| Crystal | Symmetry | System | Theory | Remark | Result | lab value |
|---|---|---|---|---|---|---|
| Ga₃S₂Se | C2/m | nanosheet, 2L | PBE+D3(BJ) | - | cleavage energy 0.31 J/m2 | - |
| Ag₂BaS₄Sn | I222 | - | HSE | - | computed band gap 1.39 eV | band gap 1.77 eV (orthorhombic, single crystal) |
| CKPTi₂ | P4mm | (110) biaxial strain, ε = -2.25% | r²SCAN | - | lowest optical phonon at the zone centre (negative if imaginary) 88.11 cm⁻¹ | - |
| H₆K₂NiTi | P4/mmm | - | r²SCAN+rVV10 | - | formation energy -0.14 eV/atom | - |
| BeSiCS | - | sheet, two layers, turned 180°, S over S | PBE+D3 | - | density of states within about 0.2 eV of the Fermi level 0.085 states/eV per atom; binding energy of the two layers 0.368 J/m² | - |
| HNSi₂Sr₆ | I4/m | start: r²SCAN | GW (G₀W₀@r²SCAN) | - | computed band gap 1.18 eV | - |
| MgGeN2 | P3m1 | +1.5% biaxial strain in the (0001) plane | HSE | - | computed smallest direct gap 1.237 eV | MgGeN2 (Pna21): band gap 4.28 eV (film, optical transmittance) |
| (100) InLa₂Ni₂ surface | P4/mbm | thickness t = 3.8 Å | GGA-PBE | doubtful: it includes the strain energy of another functional's geometry | surface energy 0.96 J/m2 | - |
| AlCu | Pmmn | - | GGA-PBEsol | - | density 5.704 g/cm³; mean distance to the nearest neighbour 2.498 Å; lattice constant a 2.808 Å; lattice constant b 3.659 Å; lattice constant c 5.131 Å; mean distance from the Cu site to its 12 nearest neighbours 2.646 Å | AlCu (η, C2/m): density 5.31 g/cm³ |
| Al₂Cl₄Li₂SSe | P2/c | - | r²SCAN+rVV10 | - | volume 22.9 Å³/atom | - |
| MnP₂Zn₂ | P-3m1 | - | HSE | - | computed band gap 0.70 eV | - |
| zinc blende GaP | - | under an applied pressure of 0.5 GPa | RPBE+D3+SOC | - | electron effective mass 0.31 m_e | GaP (zincblende, F-43m) at ambient pressure: electron mass 0.35 m_e (X minimum) |